DFT results

monoclinic As₂Hf₂Ti₃ in C2/m
functional: r2SCAN meta-GGA
N(E_F) including spin-orbit coupling: 0.65 per eV per atom

rhombohedral Bi₂Ni₃S₂ in R-3m
functional: r2SCAN meta-GGA
mean Ni Bader volume: 12.4 Å³
mean Bi Bader volume: 24.2 Å³
mean S Bader volume: 20.2 Å³

tetragonal Ce₂Re₃Si₅ in P4/mnc
functional: r2SCAN meta-GGA
crystallographic density D_x: 9.58 g/cm^3

orthorhombic CTaV₂ in Cmcm
functional: r2SCAN meta-GGA
compression modulus: 270 GPa

monoclinic Ac₂K₃O₆Pu in C2/m
functional: r2SCAN+U
net magnetic moment μ: 0.00 μ_B/atom

hexagonal BiC₂SnY₄ in P-6m2
functional: HSE06 hybrid DFT
remark: doubtful: it includes the strain energy of another functional's geometry
formation energy per atom: -0.71 eV atom⁻¹

cubic DySb (dysprosium antimonide) in Fm-3m, n-type carriers
functional: r2SCAN + SOC
remark: The undoped crystal's own electrons and holes change the coefficient by 10 μV/K or more up to 10²⁰ per cm³ at 300 K, up to 10²¹ at 600 K and up to 10²¹ at 900 K, and the second set's often at heavier doping and lower temperature too. Those values hang on the overlap, and on giving electrons and holes the same relaxation time. r2SCAN can close a real gap. In the DFT code and without spin-orbit coupling, HSE06 gives these bands no gap
(PF/τ)_max (300 K): 1.4 ×10¹⁰ W/(m K² s)
(PF/τ)_max (600 K): 5.4 ×10¹⁰ W/(m K² s)
(PF/τ)_max (900 K): 12 ×10¹⁰ W/(m K² s)

Zr2AgIn5 in Pbam
functional: r2SCAN meta-GGA
real part ε_1 of the complex permittivity for 633 nm light: 9.3
optical dielectric constant (imaginary part, 633 nm): 29

rhombohedral O₆TlY₃ in R-3
functional: r2SCAN meta-GGA
energy separation between the two highest valence bands: 0.00 eV

monoclinic As₄Li₅Si₂ in C2/m
functional: r2SCAN meta-GGA
R at λ = 450 nm: 33 %
R at λ = 550 nm: 29 %
R at λ = 633 nm: 23 %
R at λ = 650 nm: 22 %

orthorhombic Nb₂Pd₃Se₈ in Pbam, W_Nb defect, at the chemical potential limit most favorable to the defect
functional: r2SCAN with HSE06 band edges
remark: further charges may be stable
formation energy with the Fermi level at midgap: 0.23 eV

cubic AgW₃ in Pm-3m
functional: r2SCAN meta-GGA
N(E) within ~0.4 eV of E_F: 0.539 states/eV per atom

MgHgSe2 in P3m1
functional: HSE06 + SOC
undoped Seebeck coefficient at 600 K: -656 μV K⁻¹
undoped Seebeck coefficient at 900 K: -450 μV K⁻¹

MnTi2Se4 in C2/m
functional: r2SCAN meta-GGA
formation energy per atom: -1.25 eV atom⁻¹

Fe₀.₆₂Cr₀.₂B₀.₁₈ metallic glass
functional: r2SCAN meta-GGA
remark: a learned potential made the glass
isochoric specific heat capacity from harmonic phonons at 100 K: 0.240 kJ/(kg K)
isochoric specific heat capacity from harmonic phonons at 150 K: 0.341 kJ/(kg K)
isochoric specific heat capacity from harmonic phonons at 200 K: 0.400 kJ/(kg K)
isochoric specific heat capacity from harmonic phonons at 250 K: 0.437 kJ/(kg K)
isochoric specific heat capacity from harmonic phonons at 300 K: 0.461 kJ/(kg K)
isochoric specific heat capacity from harmonic phonons at 400 K: 0.488 kJ/(kg K)

monoclinic ClO₈P₂U in C2/m
functional: r2SCAN meta-GGA
electron density-of-states effective mass: 7.2 m_e
effective density of states in the conduction band at 300 K: 4.9e+20 per cm³
E(next same-spin CB) − E(lowest CB): 0.04 eV
hole DOS mass m_dh: 25 m_e
effective DOS N_v (T = 300 K): 3.2e+21 per cm³
splitting between the top valence band and the next same-spin band: 0.01 eV

triclinic C₁₆H₁₅ClN₂O₆ in P-1
functional: r2SCAN+rVV10
average partial charge on carbon by Bader partitioning: 0.28 e
average partial charge on hydrogen by Bader partitioning: 0.17 e
average partial charge on oxygen by Bader partitioning: -0.98 e
average partial charge on nitrogen by Bader partitioning: -0.47 e
average partial charge on chlorine by Bader partitioning: -0.18 e

In4Te3 in Pnnm
functional: r2SCAN+rVV10
energy above the hull (EAH): 0.0 meV atom⁻¹
crystal binding energy relative to isolated atoms: 2.96 eV atom⁻¹
crystallographic density D_x: 6.22 g/cm^3
SOC-corrected formation energy: -0.372 eV atom⁻¹
experimental value: formation enthalpy = -235.5 kJ/mol (powder, 298.15 K, bomb calorimetry of the reaction with Te to InTe)

triclinic C₁₄H₁₁ClF₃N in P-1
functional: r2SCAN+rVV10
elastic tensor component C45: -5.3 GPa
elastic tensor component C46: 5.6 GPa
elastic tensor component C56: -9.5 GPa

cubic Ga₂In₆O₈Pd in Fm-3m, at T = 600 K
functional: r2SCAN meta-GGA
median free path of the heat carriers: 42 nm
median heat-carrier speed: 3.1 km s⁻¹
median phonon lifetime (heat-carrying modes): 15 ps

bcc indium
functional: SCAN
average volume per atom: 26.5 A^3/atom
experimental value: In (I4/mmm): volume = 26.14 Å³/atom (diffraction)

post-spinel Mn₂NaO₄
functional: r2SCAN+U
largest atomic magnetic moment: 3.31 μB
energy change from FM to the most stable non-FM ordering: 2 meV per magnetic atom

monoclinic KPrSe₄Si in P2₁
functional: r2SCAN+rVV10
rms vibrational amplitude of potassium along a single axis at T = 298 K: 0.172 Å
rms vibrational amplitude of praseodymium along a single axis at T = 298 K: 0.115 Å
rms vibrational amplitude of silicon along a single axis at T = 298 K: 0.111 Å
rms vibrational amplitude of selenium along a single axis at T = 298 K: 0.126 Å

hexagonal CdO (cadmium oxide) in P6₃/mmc
functional: r2SCAN meta-GGA
zz component of the Cd electric-field-gradient tensor in its principal axis system: 2.09 ×10²¹ V/m²
EFG asymmetry parameter η at the Cd site: 0.00
zz component of the O electric-field-gradient tensor in its principal axis system: -0.58 ×10²¹ V/m²
EFG asymmetry parameter η at the O site: 0.00
O NQCC (absolute value): 0.360 MHz
highest NQR transition frequency for O: 0.108 MHz